First-principles data

InGa2AlP4 (P-4m2) | PBEsol | minimum optical phonon frequency ω<sub>min</sub> at the Γ point (imaginary modes negative) 69.42 cm⁻¹ | directionally averaged lattice thermal conductivity κ<sub>L</sub> at 300 K 31.53 W m⁻¹ K⁻¹ | lattice contribution to the thermal conductivity normal to the c axis at 300 K 35.66 W m⁻¹ K⁻¹ | c-axis lattice thermal conductivity at 300 K 23.29 W m⁻¹ K⁻¹ | average lattice thermal conductivity of the isotopically pure crystal at 300 K 32.22 W m⁻¹ K⁻¹
BiTeI, sheet, -0.75% biaxial strain in its plane | PET-OMAD-S (machine-learned potential) | total energy per atom referenced to zero strain 0.586 meV atom⁻¹ | mean normal membrane stress (tension positive) -0.236 N/m
H<sub>3</sub>CO–Si(O)–O–Si–Br surface dimer under +1% strain | PBE | strain and steric energy penalty 0.52 eV per dimer
Zr<sub>4</sub>SSe<sub>7</sub>, two-dimensional crystal | HSE06@PBE | theoretical bandgap energy 1.41 eV
cubic BaIn<sub>2</sub>O<sub>4</sub> (Fd-3m, no. 227) | r²SCAN | volume 16.1 Å³ per atom [measured: BaIn2O4 (P21/c): volume 14.68 Å³/atom (diffraction)]
LuAuO2 (R-3m), gap: G0W0 | the Bethe-Salpeter equation (on r²SCAN's bands, from G0W0's gap) | theoretical first bright exciton energy (based on the G0W0 gap) 3.76 eV
K2CuAs (Cmcm) | HSE06 | theoretical E<sub>g</sub>^dir 2.02 eV
cubic Cs<sub>2</sub>LiAlCl<sub>6</sub> (Fm-3m, no. 225) | r²SCAN+rVV10 | net magnetization 0.00 μ_B/atom
tetragonal Mg<sub>6</sub>CdV<sub>2</sub>O<sub>12</sub> (I4<sub>1</sub>/amd, no. 141) | r²SCAN+U | ΔE<sub>f</sub> -2.64 eV atom⁻¹
tetragonal NaAg<sub>4</sub>F<sub>5</sub> (I4/m, no. 87) | HSE06 | theoretical E<sub>g</sub>^dir 1.89 eV
tetragonal Li<sub>4</sub>N<sub>2</sub>(CN<sub>2</sub>) (P4/mmm, no. 123) | r²SCAN | volume 11.3 Å³ per atom
orthorhombic Ta<sub>3</sub>O<sub>7</sub>F (Pmmn, no. 59) | r²SCAN+rVV10 | theoretical E<sub>g</sub>^dir 3.55 eV